Simulation summary

[PET-OMat-S (machine-learned potential)] intermetallic Mg4PtAu3Ga2 [C2]: volume = 19.1 Å³/atom
[MACE-MPA-0 (machine-learned potential)] cesium tungstate [I-42m]: volume = 33.6 Å³/atom
[PET-OMat-S (machine-learned potential)] MoSi2-type AlCr2: volume = 12.8 Å³/atom
[PBEsol] intermetallic Nb6InSn [Pm-3], ε_[001] = +2%, uniaxial: volume = 18.3 Å³/atom
[PBEsol] paramontroseite vanadium dioxide, under biaxial strain of -1.6% in the (010) plane: volume = 10.1 Å³/atom; vs observed: unstrained VO2 (Pnma): volume = 11.21 Å³/atom (diffraction)
[vdW-DF-C09] intermetallic Pt5Cd [P4/mmm]: volume = 15.6 Å³/atom
[r2SCAN+rVV10] Cl6HKPd [P-1]: volume = 22.6 Å³/atom
[MACE-MPA-0 (machine-learned potential)] Ba5In [P4/mmm], -1.2% biaxial strain in the (100) plane: volume = 54.0 Å³/atom
[r2SCAN] SrPd5Sb2 [Immm]: volume = 20.2 Å³/atom
[HSE06] aluminum monoxycarbide [R-3m], under biaxial strain of +3% in the (11-20) plane: volume = 10.3 Å³/atom
[r2SCAN] tungsten cobalt silicide W4CoSi [P4/nbm]: volume = 14.2 Å³/atom
[r2SCAN+rVV10] RbLi2Au2Sb2 [R-3m]: volume = 24.6 Å³/atom
[PET-OMat-S (machine-learned potential)] trirutile-type manganese antimonate (remark: not the ground state): volume = 12.2 Å³/atom; vs observed: MnSb2O6 (P321): volume = 11.75 Å³/atom (diffraction)
[r2SCAN] Ni5Cu2Zn2 [P-1]: volume = 11.2 Å³/atom
[r2SCAN] intermetallic SrCa4Pd2 [P21/m]: volume = 31.2 Å³/atom
[optB88-vdW] calcium cobalt platinum oxide CaCoPtO6 [P312]: volume = 12.2 Å³/atom
[r2SCAN] Zr2Co2In [P4/mbm]: volume = 17.4 Å³/atom
[r2SCAN] intermetallic YRhZn [Cmcm]: volume = 18.8 Å³/atom
[rVV10] Sn3Se2I2 [C2/m]: volume = 35.2 Å³/atom
[r2SCAN] Hg3S2Te [Imm2]: volume = 28.9 Å³/atom
[r2SCAN+rVV10] gold tantalum fluoride AuTa2F12 [P-1]: volume = 14.2 Å³/atom
[r2SCAN] Ba2N3P [Cmce]: volume = 16.7 Å³/atom
[PBE0] Tl2BiP2S7 [C2/c]: volume = 27.6 Å³/atom; vs observed: volume = 25.30 Å³/atom (175 K, diffraction)
[r2SCAN] K2AmF6 [Immm]: volume = 16.7 Å³/atom
[r2SCAN+rVV10] platinum phosphide Pt3P4 [P21/c]: volume = 15.5 Å³/atom
[PBEsol] manganese iron phosphide MnFe5P [P4/mmm] (remark: doubtful): volume = 11.0 Å³/atom
[r2SCAN] sodium tetraiodoindate [I-4]: volume = 49.7 Å³/atom; vs observed: NaInI4 (P21/c): volume = 42.34 Å³/atom (diffraction)
[r2SCAN] intermetallic Fe3Ga4 [C2/m]: volume = 13.7 Å³/atom; vs observed: volume = 13.88 Å³/atom (diffraction)
[r2SCAN] Th2Co7 [P63/mmc]: volume = 14.7 Å³/atom; vs observed: volume = 14.98 Å³/atom (diffraction)
[MS0] Pb3S3Se2Sn2 [R3m], under an applied pressure of 0.5 GPa: volume = 26.6 Å³/atom
[r2SCAN+rVV10] potassium yttrium protactinium sulfide K3Y2PaS6 [C2/m]: volume = 25.6 Å³/atom
[r2SCAN+rVV10] Al4AsSb3 [P-43m]: volume = 27.5 Å³/atom